| compound | symmetry | case | theory | remark | result | experimental value |
|---|---|---|---|---|---|---|
| Na5V3Cl12 | P-62m | - | r²SCAN+U | - | enthalpy of formation -1.83 eV atom⁻¹ | - |
| MgAu6Al5 | Cmmm | - | r2SCAN meta-GGA | - | resistivity × MFP, worst axis 11.3 ×10⁻¹⁶ Ω m² | - |
| SrMgAg4In2 | R-3m | - | r2SCAN meta-GGA | - | enthalpy of formation -0.21 eV atom⁻¹ | - |
| Na2Bi(CO3)(PO4) | P21/m | - | r²SCAN shifted to the HSE06 gap | - | direct absorption edge (α = 1 μm⁻¹) 5.22 eV; calculated onset energy in excess of the band gap Eg 0.17 eV; direct absorption edge (α = 10 μm⁻¹) 5.44 eV; α_dir(589 nm) 0.00 per μm; ideal solar cell efficiency η (thickness L = 0.5 μm, direct absorption) 0.0 % | - |
| Mn2P2S7 | C2 | - | r2SCAN meta-GGA | - | shear modulus 12.8 GPa; Young's modulus 33.1 GPa; Poisson's ratio 0.29; mass density 2.63 g/cm³; bulk modulus B 25.2 GPa; universal anisotropy index (5G_V/GR + KV/KR − 6) 1.9 | - |
| YOsPO | P4/nmm | - | r2SCAN meta-GGA | - | O quadrupolar coupling constant CQ (absolute value) 0.132 MHz; highest ν_NQR(O) 0.040 MHz | - |
| AuAl | Pnma | - | r2SCAN meta-GGA | - | Au–Al nearest-neighbor distance 2.59 Å | - |
| La2CoAgN | P4/mmm | - | r2SCAN meta-GGA | - | shear modulus 40.6 GPa; Young's modulus 106 GPa; Poisson's ratio 0.31; mass density 7.37 g/cm³; bulk modulus B 89.9 GPa; universal anisotropy index (5G_V/GR + KV/KR − 6) 0.77 | - |
| Sr2NiIrGa4 | Amm2 | - | r2SCAN meta-GGA | - | per-atom electron population of the occupied Ga(4p) states 2.4; Ga 4p-band center vs. EF (occupied states) -2.88 eV | - |
| LiCuAl2Te4 | I-4 | neutral point defect V_Cu | r²SCAN+rVV10 | - | change in net spin moment caused by a single vacancy 0.00 μB | - |
| FeNi3Rh2 | C2/m | - | r2SCAN meta-GGA | - | C11 391 GPa; C12 161 GPa; C13 129 GPa; C22 315 GPa; C23 158 GPa; C33 350 GPa | - |
| Hf2Co12P7 | P-6 | - | r2SCAN meta-GGA | - | resistivity × MFP, worst axis 118 ×10⁻¹⁶ Ω m²; spin polarisation of the current 62 % | - |
| K2Ni2Mo3O12 | P21/c | - | r²SCAN+U shifted to the HSE06 gap | - | real part of the refractive index at 589 nm with the electric field 31° off the a axis 1.96; index of refraction along b at a wavelength of 589 nm 1.96; principal index of refraction at λ = 589 nm with vibration direction 49° from c 1.99 | - |
| L12 PtCu3 | - | (110) plane strained biaxially by -2% | DFT (PBEsol) | - | mean atomic volume 12.1 Å^3/atom | - |
| Cr3Si-type V3Ge | - | - | vdW-DF2 | - | enthalpy of formation -0.15 eV atom⁻¹ | formation enthalpy -141.2 kJ/mol (cubic, 298 K) |
| ordered Y3GeTe1.5S0.5 | C2/m | - | r²SCAN+rVV10 | - | unscreened plasma frequency 3.48 eV; rms Fermi velocity ⟨v_F²⟩^(1/2) 6.29 ×10⁵ m/s; ρ0 × λ 26.4 ×10⁻¹⁶ Ω m²; minimum unscreened plasma frequency 2.72 eV; maximum Drude plasma frequency 3.88 eV; electrical resistivity times electron mean free path (ρ·λ) for transport along the best axis 20.9 ×10⁻¹⁶ Ω m² | - |
| MnCoGe | Pnma | applied [100]–[001] shear of +1.12% | SOGGA | - | net magnetization 1.21 μB/atom | unstrained MnCoGe (orthorhombic TiNiSi-type, Pnma): saturation moment per atom 1.287 μB (literature measurement) |
| Pt2AgNiSi4 | Pm | (001) plane strained biaxially by -1.5% | r2SCAN meta-GGA | - | largest Ni–ligand distance in the first coordination shell 2.874 Å; εzz (z normal to the (001) plane) 1.743 % | - |
| Al0.9375In0.0625As/Mg0.0625Zn0.9375Se heterojunction, strained to GaAs (110) | - | - | HSE06+SOC | - | valence band offset ΔEv (positive if lower in Mg0.0625Zn0.9375Se) 0.656 eV; calculated band gap of Al0.9375In0.0625As 1.90 eV; calculated band gap of Mg0.0625Zn0.9375Se 2.37 eV | - |
| Si | - | S migration by the interstitial mechanism, diamond-cubic, charge 0 | HSE06 hybrid DFT | - | ΔEm for three-dimensional migration 1.62 eV | - |
| CsLiFeS2 | Cmme | - | r2SCAN meta-GGA | - | net magnetization 0.00 μB/atom | - |
| NaCa2HgF8 | Pmmm | - | r2SCAN meta-GGA | - | calculated minimum vertical gap between the valence and conduction bands 0.24 eV; calculated band gap with SOC 0.25 eV | - |
| Ge2SbS3 | P21/m | 121Sb Mössbauer spectrum | r²SCAN+rVV10 | - | Sb isomer shift δ (vs. InSb) -3.78 mm/s; eQV_zz(Sb) 17.27 mm/s; principal component of the electric field gradient at the antimony site -39.4 ×10²¹ V/m²; ηQ(Sb) 0.27 | - |
| Hf2CrAl | P4/mmm | - | r²SCAN+SOC | - | mL(Cr) with spins along the c direction -0.026 μB; Cr orbital moment for magnetization along the a axis -0.050 μB | - |
| ZnLa2SiO6 | R-3 | - | r2SCAN meta-GGA | - | mass density 6.896 g/cm³; mean nearest-neighbour (NN) spacing 1.957 Å; cell length a 5.443 Å; length of lattice vector c 13.16 Å; average Zn-site bond length (6 nearest neighbors) 2.072 Å | - |
| BaCa2MgSi2O8 | P-3 | at 300 K | r2SCAN meta-GGA | - | upper cut-off frequency enclosing 50% of the integrated spectral thermal conductivity κ(ω) for 100 nm grains 107 1/cm; upper cut-off frequency enclosing 90% of the integrated spectral thermal conductivity κ(ω) for 100 nm grains 342 1/cm | - |
| Ba2SrO3 | C2/m | C2 order | rigid-ion Morse (force field) | - | Voigt–Reuss–Hill shear modulus 32.44 GPa; E_VRH 82.92 GPa; highest Γ-point phonon frequency of the simulation cell 431.8 1/cm; ΔE relative to the Immm configuration -3.472 meV per atom; Voigt-Reuss-Hill Poisson ratio ν_VRH 0.278; longitudinal wave speed cL in a polycrystal 4.254 km/s | - |
| Tl2ZnPu3O12 | P-1 | - | r²SCAN+U | - | net magnetization 0.11 μB/atom | - |
| rhodium ditelluride | P-3m1 | wavelength: 1064, thickness: 10 | r2SCAN meta-GGA | - | minimum plasma frequency over polarization directions 4.73 eV; median-to-maximum ratio of the plasma frequencies along the three principal axes 1; R at 1064 nm 63 %; Q_LSP (−ε′/ε″) at 1064 nm 0.51; CIELAB lightness 80; red–green coordinate a* -1 | - |
| Ba3Rh2Ga4 | C2/m | - | r2SCAN meta-GGA | - | unscreened plasma frequency 2.57 eV; rms Fermi velocity ⟨v_F²⟩^(1/2) 3.24 ×10⁵ m/s; ρ0 × λ 26.3 ×10⁻¹⁶ Ω m²; minimum unscreened plasma frequency 1.85 eV; maximum Drude plasma frequency 3.06 eV; electrical resistivity times electron mean free path (ρ·λ) for transport along the best axis 19.4 ×10⁻¹⁶ Ω m² | - |
| ordered Rb1.5K0.5CuP | Pm | neutral point defect V_Rb (site 3 of 3), 32-atom host supercell | AM05 | doubtful | total magnetic moment per cell 0.234 μB; largest local magnetic moment (spin contribution) 0.062 μB | - |
| Ba2ZnBi2 | Ibam | at 300 K | r²SCAN+rVV10 | - | lattice contribution to the thermal conductivity along a within one grain of size 100 nm 0.98 W/mK; lattice thermal conductivity along the b axis within a single 100 nm grain 0.78 W/mK; lattice thermal conductivity κL of an individual 100 nm crystallite along the c axis 1.2 W/mK | - |